ScPtAuCu in Pmmm (+0.75% biaxial strain in the (001) plane) was studied in SevenNet-0 (machine-learned potential), where its cell volume per atom equals 16 Å3/atom.
BiSc4Te3 in I4/mmm was studied in r2SCAN, where its E<sub>form</sub> equals -1.2 eV/atom.
Within HSE06, scandium hafnium nitride (Sc<sub>2</sub>HfN<sub>2</sub>) in R-3m is found to have a calculated E<sub>g</sub> of 0.0 eV.
strontium palladium tungsten oxide (SrPdWO<sub>6</sub>) in P312 was studied in r2SCAN, where its energy separation between the two highest valence bands equals 0.27 eV.
C4H8N2O3 in P21 was studied in r²SCAN+rVV10, where its cell volume per atom equals 8 Å3/atom. In the lab, it shows a volume of 8.03 Å³/atom (90 K, diffraction).
LiAmS2 in R-3m was studied in r2SCAN, where its d<sub>NN</sub>(Li–S) equals 2.77 Å and its d<sub>NN</sub>(Am–S) equals 2.78 Å.
Within r2SCAN, Li<sub>4</sub>P<sub>4</sub>O<sub>8</sub>N<sub>4</sub>H<sub>4</sub>·4H<sub>2</sub>O in P-1 is found to have a Fröhlich α (electrons) of 1.95, a binding energy of the electron polaron of 174 meV, a conduction-band polaron mass of 0.86 m_e, a Fröhlich coupling constant α for holes of 13.9 and an average ħω_LO of 87 meV.
Within r²SCAN+rVV10, SrCaIrZn in R3m is found to have an unscreened plasma energy of the conduction electrons of 3.98 eV, a lowest plasmon energy ħω_pl of 6.77 eV, a localized surface plasmon resonance quality factor −ε<sub>1</sub>/ε<sub>2</sub> at 633 nm of 0.30, an α<sub>s</sub> (opaque sample) of 45 %, a luminous transmittance of a 10 nm thick film of 35 % and a width of the photon-energy range with hyperbolic dispersion of 0.00 eV.
intermetallic SrLiZn<sub>2</sub>Ga in Imm2 was studied in r2SCAN, where its mass per unit volume equals 4.633 g/cm³, its mean nearest-neighbor separation equals 2.708 Å, its lattice parameter a equals 4.465 Å, its cell length b equals 4.507 Å, its cell parameter along the c axis equals 10.51 Å and its mean bond length between the Li site and its 5 nearest neighbours equals 2.654 Å.
Within r²SCAN+rVV10, Cmcm HfGe2(010) on Pm-3m Ti3InN(100) is found to have a work of separation W<sub>sep</sub> of 3.18 J/m^2, a shortest film–substrate distance of 2.28 Å and a contact potential difference (CPD) of 0.20 eV.
Within PBEsol, LiLuC<sub>2</sub>O<sub>6</sub> in R-3 (+0.8% uniaxial strain along [0001]) is found to have a cell volume per atom of 10 Å3/atom.
strontium scandium platinum phosphide (Sr<sub>2</sub>ScPt<sub>7</sub>P<sub>3</sub>) in I-4m2 was studied in r2SCAN, where its principal EFG component V<sub>zz</sub> at the Sr site equals 1.74 ×10²¹ V/m², its strontium electric field gradient (EFG) asymmetry parameter equals 0.84, its magnitude of e²qQ/h at the Sr site equals 12.9 MHz, its highest pure quadrupole resonance frequency of strontium equals 2.02 MHz, its principal EFG component V<sub>zz</sub> at the Sc site equals -0.17 ×10²¹ V/m² and its scandium electric field gradient (EFG) asymmetry parameter equals 0.00.